Computed values

[r2SCAN meta-GGA] Nb₃SiB (Cmcm, orthorhombic): average net Bader charge per Nb atom = 0.98 e, average net Bader charge per Si atom = -1.33 e, average net Bader charge per B atom = -1.61 e
[r2SCAN meta-GGA] Nd4HgS2 (Cmcm): shear modulus = 29 GPa, E-modulus = 77 GPa
[r2SCAN meta-GGA] ZnSr₂Ge₂O₇ (P4̄2₁m, tetragonal), temp. 300 K: cubic anharmonic force as a percentage of the harmonic force at classical thermal displacements = 16, four-phonon percentage of the total scattering rate of heat-carrying phonons = 30, percentage contribution of tunneling to thermal conductivity = 39
[r2SCAN with HSE06 band edges] WSc₂O₆ (P4₂/mnm, tetragonal), Zr on the Sc site (remark: further charges may be stable): emission linewidth at 300 K for hole capture by the 0 charge state = 0.67 eV
[AM05] Pd (Fm-3m), -1.6% biaxial strain in the (110) plane: cell volume per atom = 14 Å³/atom [lab value: unstrained Pd (Fm-3m): volume = 14.75 Å³/atom (diffraction)]
[HSE06 hybrid DFT] Sn₂Sr₅O₉ (P4₂/mnm, tetragonal): theoretical E_gap = 4.4 eV
[r2SCAN meta-GGA] GaPtTh (P6̄2m, hexagonal), (112̄1) surface: specific surface energy = 1.3 J/m2
[r2SCAN+rVV10] C₁₆H₂₄N₆O₂₂ (P1̄, triclinic): energy above hull (E_hull) = 148 meV per atom, cohesive energy per atom = 4.75 eV/atom, theoretical density = 1.86 g/cm3
[r2SCAN+U+rVV10] NH₄MnPO₄·H₂O (Pnma, orthorhombic): EFG tensor eigenvalue Vzz for N = 1.05 ×10²¹ V/m², ηQ(N) = 0.80, magnitude of the N quadrupole coupling constant = 0.520 MHz, N NQR frequency ν_NQR (highest line) = 0.494 MHz, EFG tensor eigenvalue Vzz for Mn = 0.92 ×10²¹ V/m², ηQ(Mn) = 0.92
[r2SCAN meta-GGA] Ti₆Ga₂O₁₃ (C2/m, monoclinic): ε_elec from r2SCAN = 5.76
[r2SCAN meta-GGA] Mo₄UCaO₁₆ (P2/c, monoclinic): shear modulus = 37.4 GPa, E-modulus = 97.6 GPa, transverse contraction ratio = 0.30, theoretical density = 4.84 g/cm3, inverse volume compressibility = 77.2 GPa, universal anisotropic index = 2.1
[r2SCAN meta-GGA] ZnCuZrSc (F4̄3m, cubic): bulk modulus = 102 GPa